## C13H28N2O13 (P1)
r2SCAN + SOC results
VB spin splitting: 0.00 meV
energy separation of the spin-split conduction bands: 0.00 meV

## CdZn2Ge3As2P4 (Fdd2)
hybrid DFT (HSE06) results
calculated smallest direct gap: 1.65 eV

## KHfS2F (P21/m)
DFT (r2SCAN) results
distance between the nearest hafnium and fluorine atoms: 1.98 Å
distance between the nearest hafnium and sulfur atoms: 2.50 Å
distance between the nearest potassium and fluorine atoms: 2.60 Å

## Ni8N (Fm-3m), Fe_Ni (13-fold site), sublattice concentration 1/32
PET-OMat-S (machine-learned potential) results
substitution energy E_sub: -0.3 eV

## a-As–Se–S (8 at.% As, 87 at.% Se and 5 at.% S)
r2SCAN+rVV10 results
remark: a learned potential made the glass
site-averaged As Born charge: 1.50 e
site-averaged S Born charge: -0.43 e
site-averaged Se Born charge: -0.11 e

## alpha-divanadium pentoxide
r2SCAN+D3 results
length of lattice vector a: 3.535 Å
b lattice parameter: 11.539 Å
cell parameter along the c axis: 4.270 Å
expt.: a = 3.564, b = 11.512, c = 4.368 Å (292 K, diffraction, on the paper's own axes)

## BaSn2Ge2 (I4/mmm)
HSEsol results
DOS within ~0.2 eV of E_F: 0.349 states/eV per atom

## Sc4Ru3Al (Im-3m), (111) slab
DFT (r2SCAN) results
specific surface energy: 1.7 J m⁻²

## Y8SbTe4Se3 (R-3m)
r2SCAN+rVV10 results
CIE 1976 lightness: 60
a* coordinate in CIELAB color space: 9
CIELAB yellow-blue coordinate b*: 13
C* value in CIELAB color space: 16

## K2Sr3Br8 (C2/m)
r2SCAN + SOC results
VB spin splitting: 0.00 meV
k-linear spin-splitting coefficient of the valence band: 0.00 eV Å
energy separation of the spin-split conduction bands: 0.00 meV
coefficient α of the linear-in-k spin splitting in the conduction band: 0.00 eV Å

## CsV2Br8 (P-1)
r2SCAN+U+rVV10 results
Bader partial charge averaged over Cs sites: 0.87 e
Bader partial charge averaged over V sites: 1.63 e
Bader partial charge averaged over Br sites: -0.52 e

## AcPtBr (P-3m1)
r2SCAN+rVV10 results
m_e* (DOS): 2.6 mₑ
300 K effective density of conduction-band states N_C: 1.1e+20 per cm³
energy separation between the two lowest conduction bands: 0.20 eV
effective hole mass: 1.5 mₑ
m_h* (DOS): 8.0 mₑ
N_v at 300 K: 5.7e+20 per cm³

## monoclinic PbTi3O7(100) covered by orthorhombic Sr2PdO3(001)
r2SCAN+rVV10 results
work per unit area to separate the interface into two free surfaces: 0.85 J m⁻²
shortest interatomic distance across the interface: 2.23 Å
dipole-induced potential shift at the interface: -0.56 eV

## Sc12Ni6Te (Im-3)
DFT (r2SCAN) results
average volume of scandium atoms by Bader partitioning: 14.4 Å3
average volume of nickel atoms by Bader partitioning: 24.8 Å3
average volume of tellurium atoms by Bader partitioning: 39.6 Å3

## LaBiOS2 (P4/nmm), holes
r2SCAN + SOC results
remark: The undoped crystal's own electrons and holes change the coefficient by 10 μV/K or more up to 10¹⁸ per cm³ at 600 K and up to 10¹⁹ at 900 K, and the second set's often at heavier doping and lower temperature too. Those values, of which some even have their sign reversed, hang on the gap, and on giving electrons and holes the same relaxation time. r2SCAN usually makes a gap too narrow. HSE06 gives these bands a gap of 0.68 eV
thermoelectric power at 600 K and a carrier density of 1e+18 cm⁻³: 175 μV K⁻¹
thermoelectric power at 600 K and a carrier density of 1e+19 cm⁻³: 356 μV K⁻¹
thermoelectric power at 600 K and a carrier density of 1e+20 cm⁻³: 172 μV K⁻¹
thermoelectric power at 600 K and a carrier density of 1e+21 cm⁻³: 65 μV K⁻¹

## B4N2PAs (R3m)
SevenNet-l3i5 (machine-learned potential) results
remark: doubtful: it relaxed to a cell whose proportions differ from the given one's by over 8%
frequency of the lowest Γ-point optical mode (negative values denote imaginary frequencies): 137.0 cm^-1

## Ba2YAlO5 (P21/c)
DFT (r2SCAN) results
effective mass of electrons: 0.64 mₑ

## NaSnVO5 (C2/c)
DFT (r2SCAN) results
effective mass of electrons: 1.20 mₑ

## Zr3CuAu2Ga3Sn3 (P-1), ε_biax = -1% in the (010) plane
PET-MAD-S 1.6 (machine-learned potential) results
frequency of the lowest Γ-point optical mode (negative values denote imaginary frequencies): 36.93 cm^-1

## Sc4Pd2CuZn (R-3m)
DFT (r2SCAN) results
volume: 18 Å³ per atom

## amorphous TeO2, V on Te's site, mean over sites
hybrid DFT (HSE06) results
remark: this method missed its lab check; a learned potential made the glass; only 2 of 6 sites gave a value
unrelaxed charge transition level from E_VBM, -2 → -1 in the -2 geometry: 2.12 eV
-2 → -1 charge transition level below the conduction band bottom, atoms fixed in the relaxed structure of charge state -2: 1.85 eV

## NiAg2Cu4 (R3m), (11-20) slab, film thickness 4.0 Å
PBEsol+DMFT results
maximum long-time d-shell magnetic moment in the paramagnetic phase: 0.666 Bohr magnetons
largest instantaneous d-electron local moment: 1.020 Bohr magnetons

## La4YN5 (I4), electrons in the conduction band
HSE06 + SOC results
thermoelectric power at 600 K and a carrier density of 1e+18 cm⁻³: -459 μV K⁻¹
thermoelectric power at 600 K and a carrier density of 1e+19 cm⁻³: -265 μV K⁻¹
thermoelectric power at 600 K and a carrier density of 1e+20 cm⁻³: -101 μV K⁻¹

## Cd2UO5 (C2/c)
DFT (r2SCAN) results
clamped-ion permittivity ε_∞ computed with the r2SCAN functional: 4.48